First-principles data

[HSE06 hybrid DFT] MgNb3O8 (magnesium niobium oxide) (Cm, no. 8): calculated bandgap = 0.7 eV
[r2SCAN+U] Mn2(HPO3)F2 (Pnma, no. 62): calculated bandgap = 4.8 eV
[r2SCAN meta-GGA] Pt-Au-Zn compound Pt2AuZn (R-3m, no. 166): calculated bandgap = 0.0 eV
[optB86b-vdW] brucite Mg(OH)2 (P-3m1): calculated bandgap = 4.5 eV
[r2SCAN0] KTaO2 (potassium tantalum oxide) (P63/mmc, no. 194): calculated bandgap = 3.0 eV
[r2SCAN meta-GGA] Ga7NSb6 (I-4m2, no. 119), at the lattice parameters of Ga7NAs6: calculated bandgap = 0.0 eV
[HSE06 hybrid DFT] Ni0.7Mg0.3Au2F8 (P21/c, no. 14), configurationally random alloy: calculated bandgap = 3.9 eV
[HSE06+D3] Y2TeSe2 (Immm): calculated bandgap = 1.9 eV
[HSE06+D3] CSe2 (P42/mnm, no. 136), under 2 GPa pressure: calculated bandgap = 2.4 eV
[r2SCAN meta-GGA] GGG (Gd3Ga5O12): calculated bandgap = 4.0 eV; vs observed: band gap = 5.7 eV (garnet, 298 K)
[HSE06 hybrid DFT] Sc-Rh-Co-Hg compound Sc4RhCo2Hg (R-3m, no. 166), +2.4% biaxial strain parallel to (0001), zero out-of-plane strain: calculated bandgap = 0.0 eV
[r2SCAN+rVV10] HgOS (R-3m, no. 166): calculated bandgap = 1.9 eV
[r2SCAN meta-GGA] HfGe (hafnium germanide) (Pnma, no. 62): calculated bandgap = 0.0 eV; vs observed: band gap = 0 eV (metallic, no gap)
[r2SCAN+U] PbCu2O3 (lead copper oxide) (C2/c, no. 15): calculated bandgap = 1.5 eV
[HSE06 hybrid DFT] Ni3Ru3Al4Te2 (P-4m2): calculated bandgap = 0.0 eV
[HSE06 hybrid DFT] Rb2ZnGeS4 (Fddd): calculated bandgap = 4.0 eV
[DD-r2SCANH] Na5H4F (R-3m, no. 166), biaxially strained by -1% in the (0001) plane: calculated bandgap = 6.5 eV
[HISS] Ta-V-Cu-Zn compound TaVCu6Zn4 (I4/mmm, no. 139), strained +2.4% in shear between [110] and [001] (remark: doubtful: it relaxed to a cell whose proportions differ from the given one's by over 8%): calculated bandgap = 0.0 eV
[r2SCAN meta-GGA] Ag3Ga2Al2 (C2/m): calculated bandgap = 0.0 eV
[r2SCAN meta-GGA] Sr2AlFeO6 (strontium aluminum iron oxide) (Fm-3m, no. 225) (remark: not the ground state; doubtful: the gap is so narrow that the bands may be crossed or inverted): calculated bandgap = 0.0 eV
[r2SCAN meta-GGA] IrPtNi2Si5 (Imm2): calculated bandgap = 0.0 eV
[HSE06 hybrid DFT] Ac4N2Se2S (C2/m, no. 12): calculated bandgap = 1.8 eV
[HSE06 hybrid DFT] RbNaNi2Cl8 (rubidium sodium nickel chloride) (R-3, no. 148): calculated bandgap = 2.6 eV
[r2SCAN meta-GGA] chalcopyrite MgSiAs2 (I-42d, no. 122): calculated bandgap = 1.5 eV; vs observed: optical gap = 1.83 eV (at an unstated temperature)